1. monoclinic AgP3O8 [C2/m]: hybrid DFT (HSE06) computed band-gap energy 4.9 eV
2. trigonal K2Ca2Si2O7 [P-31m]: DFT (r2SCAN) V_zz(K) -3.51 ×10²¹ V/m², K quadrupolar asymmetry parameter η_Q 0.00, abs(C_Q) for K 5.12 MHz, highest pure quadrupole resonance frequency of potassium 2.56 MHz, V_zz(Ca) -0.78 ×10²¹ V/m², Ca quadrupolar asymmetry parameter η_Q 0.00
3. hexagonal CeZnTl [P6_3/mmc]: DFT (r2SCAN) Ce 5d partial density of states at the Fermi level per eV per Ce atom 0.51, Ce 4f partial density of states at the Fermi level per eV per Ce atom 0.19, Zn 3d partial density of states at the Fermi level per eV per Zn atom 0.007, Tl 6s partial density of states at the Fermi level per eV per Tl atom 0.004, Tl 6p partial density of states at the Fermi level per eV per Tl atom 0.26
4. monoclinic RbCdPO4 [P2_1/m]: r2SCAN shifted to the HSE06 gap refractive index (589 nm, 28° from c) 1.64, refractive index along the b axis at 589 nm 1.65, refractive index at 589 nm in a direction 10° from the a axis 1.68
5. trigonal CaPtGeO6 [P-31c], temperature: 600 K: DFT (r2SCAN) median free path of the heat carriers 16 nm, median v_g of heat-carrying phonons 2.8 km s⁻¹, median phonon lifetime (heat-carrying modes) 5.5 ps
6. monoclinic Na3Y(BO3)2 [P2_1/c]: DFT (r2SCAN) volume per atom 12 A^3/atom [lab value: volume = 12.17 Å³/atom (diffraction)]
7. rhombohedral Na3In3RuO8 [R-3m]: r2SCAN shifted to the HSE06 gap zero-frequency electronic refractive index 1.94, high-frequency dielectric constant 3.76, real refractive index (589 nm) 2.00, long-wavelength Δn 0.189, Δn(589 nm) 0.224, photon energy at which the direct absorption coefficient reaches 1 μm⁻¹ 2.83 eV
8. orthorhombic CaAlB14 [Imma]: DFT (r2SCAN) N(E_F) 0.073 per eV per atom